First-principles data

| compound | symmetry | system | method | remark | result | observed |
|---|---|---|---|---|---|---|
| MoSb₂O₆ | P1̄ | - | an optimally tuned hybrid (PBE-based, with a spin-orbit correction) | - | calculated optimally tuned hybrid-functional separation between the lowest direct gap and the fundamental gap 0.00 eV | - |
| Sr₂Pd₃In | R3̄m | - | DFT-r2SCAN | - | ΔH_f -0.69 eV per atom | - |
| InGaTeO₆ | P3̄1c | conduction electrons | HSE06 with spin–orbit coupling | - | thermoelectric power at 600 K and a carrier density of 1e+18 cm⁻³ -411 μV K⁻¹; thermoelectric power at 600 K and a carrier density of 1e+19 cm⁻³ -220 μV K⁻¹; thermoelectric power at 600 K and a carrier density of 1e+20 cm⁻³ -73 μV K⁻¹ | - |
| MgZn₄Te₄Se | R3m | - | HSE06+D3 | - | ΔH_f -0.69 eV per atom | - |
| Li₂MgBr₄ | Cmmm | Li self-interstitial (Liᵢ) | r2SCAN with HSE06 band edges | further charges may be stable | unpaired electron count at charge +1 0.00; unpaired electron count at charge 0 1 | - |
| Hf₂ZrS₃Se₃ | P3m1 | at 2 gigapascals | HSE06+D3(BJ) | - | average volume per atom 21.6 A^3/atom | - |
| Sr5Nb3O13 | P63/m | - | DFT-r2SCAN | - | net magnetization 0.00 μB per atom | - |
| LaOSe | Cmce | temperature: 600 K | DFT-r2SCAN | - | frequency below which phonons contribute 50% of κ_L 59 cm⁻¹; frequency below which phonons contribute 90% of κ_L 320 cm⁻¹ | - |
| scheelite-type BaMoO4 | I41/a | - | DFT-r2SCAN | without LO-TO splitting | highest phonon wavenumber at q = 0 (without LO–TO splitting) 907 cm⁻¹ | highest zone-centre phonon 892 cm⁻¹ (spontaneous Raman) |
| SrLaNS | R3m | - | DFT-PBEsol | - | minimum optical phonon frequency ω_min at the Γ point (imaginary modes negative) 90.55 cm⁻¹; mean high-frequency relative permittivity 7.003; κ_l,avg (300 K) 5.232 W/mK; phonon thermal conductivity κ_ph in the plane normal to c at 300 K 5.342 W/mK; lattice thermal conductivity in the c direction at 300 K 5.010 W/mK; orientation-averaged phonon thermal conductivity at 300 K for isotopically pure material 5.248 W/mK | - |
| MgCl₂(0001) grown on CaBr₂(110) | - | - | r2SCAN+rVV10 | - | work per unit area to separate the interface into two free surfaces 0.113 J m-2; shortest film–substrate distance 3.45 Å; interface dipole potential 0.00144 eV | - |
| Ba₃In₂P₄ | C2/c | - | r2SCAN and r2SCAN+rVV10 | - | ω_LO,max 331 cm⁻¹ | - |